Formula  Symmetry  System  Theory  Remark  Result
Pb2ZrTiO6  R3m  La on Pb's site, site 3a at 0 0 0.5  DD-RSH-CAM  further charges may be stable  emission width at 300 K (hole capture at charge 0) 0.63 eV
BaF3LuO2S4Si2Sr  P-4m2, No. 115  -  an estimate of Ce³⁺'s light (PBEsol ΔSCF and a learned potential's force constants)  -  estimated Stokes shift of Ce³⁺ 0.21 eV; estimated width of each of Ce³⁺'s two emission bands at 300 K 182 meV
ordered Hf0.5Zr0.5Ge  R-3m, No. 166  -  r2SCAN  -  states at the Fermi level per eV per atom of its element (Hf 5d) 0.19; states at the Fermi level per eV per atom of its element (Zr 4d) 0.23; states at the Fermi level per eV per atom of its element (Ge 4s) 0.002; states at the Fermi level per eV per atom of its element (Ge 4p) 0.19
Pm-3m TmAu(110) on Pbcn CaB2O4(001)  -  -  r2SCAN+rVV10  -  shortest distance across 2.15 Å; interface dipole 1.66 eV